r2SCAN run on B2N3Ti4 in No. 164 finished: formation energy = -1.63 eV/atom
r2SCAN run on OS2Se3Sn4Te2 in No. 6 (remark: doubtful: it includes the strain energy of another functional's geometry) finished: formation energy = -0.40 eV/atom
r2SCAN run on C3In2Ti5 in No. 166 finished: formation energy = -0.85 eV/atom
PET-OMat-S (machine-learned potential) run on AuBaMg2Si in No. 107 finished: formation energy = -0.48 eV/atom
r2SCAN+rVV10 run on AgPt2Se3 in P-3m1 finished: formation energy = -0.36 eV/atom
HSE06 run on Nb3Mo4 in R-3m (remark: doubtful: it includes the strain energy of another functional's geometry) finished: formation energy = -0.15 eV/atom
SevenNet-l3i5 (machine-learned potential) run on Cd5MgS3Se3 in P3m1 finished: formation energy = -0.74 eV/atom
r2SCAN run on AuBe5-type Ni5U finished: formation energy = -0.21 eV/atom [experiment: formation enthalpy = -237.2 kJ/mol (295 K, solution calorimetry in liquid aluminium)]